β-cristobalite SiO2 in I-42d, +1.5% biaxial strain in the (110) plane | r²SCAN+D3(BJ) | volume 14.9 Å³ per atom [measured: unstrained SiO2 (P3221): volume = 12.55 Å³/atom (diffraction)]
monoclinic C14H11Br2N in P21, no. 4 | r²SCAN+rVV10 | elastic constant (C44) 6.7 GPa | elastic constant (C55) 3.8 GPa | elastic constant (C66) 3.9 GPa | elastic constant (C15) -0.7 GPa | elastic constant (C25) -0.9 GPa | elastic constant (C35) 3.8 GPa
tetragonal ordered GaSb0.5P0.5 in I-42d, no. 122, P_Ga | r²SCAN with HSE06 band edges | zero phonon line (electron capture at charge +1) 0.84 eV | relaxation energy (electron capture at charge +1) 0.15 eV | mean phonon energy (electron capture at charge +1) 31 meV | classical barrier to nonradiative capture (electron capture at charge +1) 0.83 eV | emission peak if radiative (electron capture at charge +1) 0.69 eV | emission width at 300 K (electron capture at charge +1) 0.22 eV
tetragonal MgBeF4 in I41/a, no. 88 | r2SCAN | density 3.36 g/cm³ | energy above competing phases 81 meV/atom | cohesive energy 5.09 eV/atom
monoclinic KHo(CO3)2 in C2/c, no. 15 | r2SCAN | elastic constant (C44) 15.1 GPa | elastic constant (C55) 28.7 GPa | elastic constant (C66) 73.5 GPa | elastic constant (C15) 6.6 GPa | elastic constant (C25) -7.3 GPa | elastic constant (C35) 5.7 GPa
trigonal Fe3CoPdNi in P3m1, no. 156 | PBEsol | volume 11.7 Å³ per atom
monoclinic Nb2BeGe in P21/m, no. 11 | r2SCAN | formation energy -0.51 eV per atom
ilmenite-type zinc metasilicate in R-3, no. 148, As_Si, substituted fraction x = 1/8 | HSE06 (remark: doubtful: it includes the strain energy of another functional's geometry) | substitution energy 6.73 eV
rhombohedral CsRbHCl in R3m, no. 160, +0.8% isotropic strain within the (0001) plane | MS-PBEl | theoretical smallest direct gap 4.120 eV
tetragonal digallium pentatelluride (Ga2Te5) in I4/m, no. 87, hole self-trapping | r²SCAN+rVV10 (remark: no self-trapped carrier was found) | trapping energy 0.00 eV
LiNiPt2O6 in C2/m | r²SCAN+U | electron density of states mass 3.8 m_e | effective density of conduction states at 300 K 1.9e+20 per cm³ | distance to the next conduction band of its spin 1.75 eV | hole mass 3.6 m_e | hole density of states mass 6.3 m_e | effective density of valence states at 300 K 3.9e+20 per cm³
tetragonal Al2WO5 in P4/mmm, no. 123 | r2SCAN | net magnetic moment 0.00 μB per atom
tetragonal MgSnP2 in I-42d, no. 122, Co_Sn | HSE06 | transition level above valence band (+1/0) 0.10 eV | transition level below conduction band (+1/0) 1.99 eV | transition level above valence band (0/-1) 0.43 eV | transition level below conduction band (0/-1) 1.66 eV | transition level above valence band (-1/-2) 0.92 eV | transition level below conduction band (-1/-2) 1.17 eV
monoclinic Hf5Zr2N2 in C2/m, no. 12 | r2SCAN | states at the Fermi level 0.86 per eV per atom
tetragonal LiCuGa2Se4 in I-42m, no. 121 | r²SCAN+D3(BJ)-ATM | formation energy -0.79 eV per atom
tetragonal CsK2CdH5 in I4/mcm, no. 140 | r²SCAN shifted to the HSE06 gap | refractive index at 589 nm (across c) 1.76 | refractive index at 589 nm (along c) 1.79